First-principles data

## orthorhombic Mg₂SnZn₂Te₅ (space group Imm2)
r²SCAN results
lowest optical phonon at the zone centre (negative if imaginary): 24.10 cm⁻¹
mean electronic relative permittivity: 7.299
long-wavelength refractive index (mean over directions): 2.702

## NASICON-type NaZr₂(PO₄)₃
r²SCAN results
shear modulus: 50.0 GPa
Young's modulus: 127 GPa
Poisson ratio: 0.28
density: 3.17 g/cm³
hydrostatic bulk modulus: 89.7 GPa
universal anisotropy index: 0.37
experiment: density = 3.22 g/cm³ (single crystal, X-ray density, X-ray diffraction)

## cubic Y₂(CO₃)₃ (space group I2₁3)
r²SCAN results
mean Bader charge (Y): 2.35 e
mean Bader charge (C): 2.39 e
mean Bader charge (O): -1.32 e

## triclinic HfZrO₄(001) [baddeleyite (001)] on orthorhombic TlAgTe(100)
r²SCAN+rVV10 results
work of separation: 0.38 J/m²
shortest distance across: 2.62 Å
interface dipole: 0.63 eV

## hexagonal FeRu (space group P6₃/mmc), double counting: fixed, bands: r2scan, kelvin: 600
r²SCAN+DMFT at 600 K with a fixed double counting, paramagnetic results
paramagnet's gap by DMFT: 0.0 eV
paramagnet's largest lasting local moment along one axis by DMFT: 0.60 μB
largest instantaneous local moment along one axis by DMFT: 1.98 μB

## orthorhombic BaIn₂Te₄ (space group Cccm), T/K = 300
r²SCAN+rVV10 results
lattice thermal conductivity: 1.5 W/(m K)
isotopically pure lattice thermal conductivity: 1.5 W/(m K)
lattice thermal conductivity in 100 nm grains: 1.0 W/(m K)
lattice thermal diffusivity: 1.4 mm²/s
isochoric heat capacity: 1.07 MJ/(m³ K)
heat capacity weighted anharmonic linewidth percent of frequency: 1.7

## orthorhombic AlNbO₄ (space group Pbcn), T/K = 300
r²SCAN results
frequency below which heat is carried (50%): 116 cm-1
frequency below which heat is carried (90%): 320 cm-1

## monoclinic Zr₂NbSnS₈ (space group P2/m)
r²SCAN+D3(BJ) results
density: 4.096 g/cm³
mean distance to the nearest neighbour: 2.513 Å
lattice constant a: 5.845 Å
lattice constant b: 3.579 Å
lattice constant c: 12.61 Å
β of the conventional cell: 90.12 °

## orthorhombic ordered Hf₀.₅Zr₀.₃₇₅Ti₀.₁₂₅ (space group Pmm2)
r²SCAN results
colour CIELAB (L*): 81
colour CIELAB (a*): -1
colour CIELAB (b*): 4
colour CIELAB (C*): 4

## MnGa3 (space group P42/mnm)
r²SCAN results
volume: 16.6 Å³/atom

## PtBe (space group P213), (100) surface
r²SCAN results
surface energy: 1.86 J/m2

## Y2NiZn (space group P4/mmm), (110) surface, 9.7 Å film
HISS results
remark: doubtful: it includes the strain energy of another functional's geometry
surface energy: 1.15 J/m2

## orthorhombic Zr₃Cu₄Si₄ (space group Immm), neutral Cu vacancy, copper chemical potential at its upper limit
r²SCAN results
unrelaxed formation energy: 1.02 eV
change of net moment: 0.0 μB

## monoclinic Tl₃UCl₆ (space group P2₁/c)
r²SCAN+U results
other spins edge below the valence band top: 2.61 eV
other spins edge above the conduction band bottom: 0.08 eV

## tetragonal NH₄K₅Zn₄Sn₅S₁₇ (space group I-4m2)
r²SCAN+rVV10 results
electrons per atom (filled shells, K 3p): 6.0
band centre from the valence band top (filled shells, K 3p): -12.50 eV
electrons per atom (filled shells, Zn 3d): 10
band centre from the valence band top (filled shells, Zn 3d): -5.77 eV
electrons per atom (filled shells, Sn 5s): 1.2
band centre from the valence band top (filled shells, Sn 5s): -8.14 eV

## C5H13N3O5 (space group P21)
r²SCAN+rVV10 results
mean Bader charge (C): 0.48 e
mean Bader charge (H): 0.26 e
mean Bader charge (O): -0.86 e
mean Bader charge (N): -0.49 e

## rhombohedral BaZr(BO₃)₂ (space group R-3)
HSE results
magnetic moment: 0.00 μB/atom

## orthorhombic Cu₃AsS₄(010) surface (space group Pmn2₁), outermost layer CuAsS₂, subsurface Cu₂S₂, from the bulk band edges
r²SCAN results
surface electron affinity: 5.37 eV

## monoclinic C₁₅H₁₈ClNO₄S (space group P2₁)
r²SCAN+rVV10 results
volume: 9.9 Å³/atom

## tetragonal Sr₂Ir₃InSn₄ (space group P-4m2)
r²SCAN results
interband ε2 (0.5 eV): 66
interband ε2 (0.75 eV): 40
interband ε2 (1 eV): 29
interband ε2 (1.25 eV): 21
interband ε2 (1.5 eV): 17
interband ε2 (2 eV): 15

## Ni6GeSb (space group Pmm2)
r²SCAN results
states at Fermi level with spin-orbit coupling: 0.64 per eV per atom

## K2NiF4-type Rb2MgF4 (space group I4/mmm)
r²SCAN results
electron Frohlich coupling: 4.01
electron polaron binding: 178 meV
electron polaron mass: 1.3 m_e
mean longitudinal polar phonon: 42 meV

## amorphous silicon aluminum boron oxide (Si₀.₈₄Al₀.₁B₀.₀₆O₁.₉₂)
r²SCAN+rVV10 results
remark: a learned potential made the glass
mean Born charge (Al): 2.62 e
mean Born charge (B): 2.17 e
mean Born charge (O): -1.61 e
mean Born charge (Si): 3.22 e

## HP1-SiS₂, under uniaxial strain of +0.8% in the [010] direction
HSE06+D3 results
lowest optical phonon at the zone centre (negative if imaginary): 76.61 cm⁻¹

## bridgmanite (MgSiO3) (space group Pnma), at 300 K
r²SCAN results
frequency below which heat is carried in 100 nm grains (50%): 166 cm-1
frequency below which heat is carried in 100 nm grains (90%): 460 cm-1

## orthorhombic NaZnSiO₃(OH) (space group P2₁2₁2₁)
r²SCAN results
field gradient Vzz (Si): 1.56 ×10²¹ V/m²
field gradient's asymmetry (Si): 0.86

## Pd₂Te₂SeS, Br incorporated on the Se sublattice in a sheet, 1-in-4 replacement
rVV10 results
substitution energy: -0.29 eV

## wurtzite-kesterite Cu₂ZnSiS₄, electrons as charge carriers
r²SCAN + SOC results
highest power factor over relaxation time (with a coefficient of at least 100 microvolt per K, 300 K): 2.3 ×10¹⁰ W/(m K² s)

## tetragonal ordered In₀.₅Al₀.₅Sb (space group P-4m2), (001) plane strained biaxially by +1.6%
LDA results
computed smallest direct gap: 0.395 eV

## BaZr₀.₇₅Hf₀.₂₅O₃–Ba₀.₅Sr₀.₅HfO₃ heterointerface, coherently strained to (001)-oriented BaZr₀.₇₅Hf₀.₂₅O₃
a dielectric-dependent hybrid + SOC results
hole barrier from the first layer into the second: 0.099 eV
computed first layer's gap: 5.263 eV
computed second layer's gap: 5.925 eV

## monoclinic Cr₃Ni₇ (space group C2/m)
r²SCAN results
mean Bader basin volume (Cr): 9.9 Å³
mean Bader basin volume (Ni): 11.6 Å³

## chalcopyrite ZnGeP₂
revM06 results
computed band gap: 3.28 eV
experiment: band gap = 2.0 eV (single crystal, absorption edge and electroreflectance)